compound & space group & case & method & remark & result & expt. \\
\hline
Co2C & Pnnm, orthorhombic & uniaxial strain ε = -1.6% along [001] & DFT-PBEsol & - & cell volume per atom 8.8 Å3/atom & unstrained Co2C (Pnnm): volume 9.38 Å³/atom (diffraction) \\
La4Rh2Au & I-42d, tetragonal & - & DFT-r2SCAN & - & d_NN(La–Rh) 2.76 Å; d_NN(La–Au) 3.03 Å & - \\
Ag2ZnGeTe4 & I-42m & - & r2SCAN+SOC & - & DOS within ~0.2 eV of E_F 0.058 states/eV per atom & - \\
Y4AsTe3 & I4/mmm & - & r2SCAN+rVV10 & - & reflectance (λ = 450 nm) 22 %; reflectance (λ = 550 nm) 15 %; reflectance (λ = 633 nm) 15 %; reflectance (λ = 650 nm) 18 % & - \\
MnPd4Ag3 & I4/mmm & - & DFT-r2SCAN & - & reflectance (λ = 450 nm) 55 %; reflectance (λ = 550 nm) 58 %; reflectance (λ = 633 nm) 57 %; reflectance (λ = 650 nm) 57 % & - \\
NbBr3Cl & C2/m, monoclinic & - & r2SCAN+rVV10 & - & d_NN(Nb–Cl) 2.43 Å; d_NN(Nb–Br) 2.46 Å & - \\
LiLa4CoO8 & Cmmm & - & r2SCAN+U & - & electron effective mass along [100] 40 m_0 & - \\
ZrTiPbN2 & Cmcm, orthorhombic & lattice fixed to that of ZrTiPbO2 & DFT-HSE06 & - & DOS within ~0.2 eV of E_F 0.258 states/eV per atom & - \\
NbVS5 & P21/m, monoclinic & - & r2SCAN+D3(BJ) & - & lattice constant a 8.737 Å; lattice parameter b 3.313 Å; c-axis lattice parameter 9.769 Å; density ρ 3.920 g/cc; mean NN distance 2.295 Å; lattice parameter β (conventional cell) 114.3 deg & - \\
orthorhombic Te2SO7 (010) covered by orthorhombic V6Si5 (110) & - & - & r2SCAN+rVV10 & - & closest atomic contact across the interface 2.11 Å; potential step due to the interface dipole -0.637 eV & - \\
Na2PaBr6 & P42/mnm & neutral Br vacancy, site 4f at 0.29 0.29 0, Br-rich & r2SCAN+rVV10 & - & defect formation enthalpy ΔH_f 3.35 eV & - \\
Am3Bi & P63/mmc, hexagonal & - & r2SCAN+rVV10 & - & average atomic basin volume of americium from Bader analysis 27.6 Å³; average atomic basin volume of bismuth from Bader analysis 37.9 Å³ & - \\
amorphous TiO2 & - & Si on Ti's site, mean over sites & DFT-HSE06 & this method failed its lab check; a learned potential made the glass & (+1/0) thermodynamic transition level above the valence band edge 1.03 eV; donor ionization energy (+1/0) 3.22 eV & - \\
diamond cubic Si & Fd-3m & C on Si's site next to interstitial Ni & DFT-HSE06 & - & association energy (positive means attraction) for C_Si^0 + Ni_i^0 -> (C_Si-Ni_i)^0 0.12 eV & - \\
Sr4Ca3Sn3N2 & Cmmm & - & DFT-r2SCAN & - & N_4d(E_F) of Sr in states/(eV·Sr atom) 0.057; N_3d(E_F) of Ca in states/(eV·Ca atom) 0.021; N_5s(E_F) of Sn in states/(eV·Sn atom) 0.016; N_5p(E_F) of Sn in states/(eV·Sn atom) 0.13; N_2p(E_F) of N in states/(eV·N atom) 0.024 & - \\
Al2O3 with a crystalline BeCr metal gate, with 2 O/nm² at the interface & - & - & DFT-r2SCAN & a learned potential made the glass; this method failed its lab check & effective metal work function 4.209 eV & - \\